* orthorhombic cesium zirconate [Cmce]: r²SCAN+rVV10 average volume per atom 24 Å^3/atom
* cubic Rb3SbSe3 [P213]: r²SCAN average volume per atom 38 Å^3/atom [lab value: volume 37.37 Å³/atom (diffraction)]